We ran PET-MAD-S 1.6 (machine-learned potential) on hexagonal close-packed rhenium (+2.4% (0001) biaxial strain) and found that its energy relative to the unstrained cell is 23.33 meV/atom and its mean in-plane stress, positive in tension is 10.60 GPa.
We ran r2SCAN+rVV10 on I-Cu2MoS4 (I-42m) and found that its volume is 21 Å³/atom.
When MgCl2·2H2O (C2/m) is calculated with r2SCAN+rVV10, the calculated least direct gap is 6.09 eV.
We ran r2SCAN on Zr9Be8Si4Te3 (P-62m) and found that its formation energy is -0.8 eV/atom.
When B1 lead monotelluride is calculated with PBEsol, the bulk modulus is 45 GPa. As measured, it has a bulk modulus of 39.8 GPa.
When ZnIn2Te4 (I-4) is calculated with r2SCAN+rVV10, the density is 5.72 g/cm³, the energy above competing phases is -25 meV/atom and the cohesive energy is 2.90 eV/atom. Experimentally, it has a density of 5.83 g/cm³ (defect chalcopyrite).
We ran LDA on LiAg7 (Fm-3m) (on the lattice of LiPt7) and found that its density of states within about 0.2 eV of the Fermi level is 0.268 states/eV per atom, its shear modulus (Hill average) is 57.94 GPa, its Young's modulus (Hill average) is 158.5 GPa, its elastic constant C11 is 237.2 GPa, its elastic constant C12 is 180.4 GPa and its elastic constant C44 is 92.98 GPa.
When CoU2O6 (Immm) is calculated with r2SCAN+U, the volume is 12 Å³/atom.
We ran r2SCAN+U on Li2Mn3NbO8 (C2/m) and found that its density is 4.33 g/cm³ and its energy above competing phases is 61 meV/atom.
When CaP6 (Pm-3m) is calculated with PBEsol (remark: without LO-TO splitting), the highest zone-center phonon frequency is 497 cm-1.
We ran RPBE on CsCl-type LaAg (1 1 0) and found that its adsorption energy of N by RPBE is -1.37 eV.
We ran rev-vdW-DF2 on IrI2F2 (Cmmm) and found that its formation energy is -0.9 eV/atom.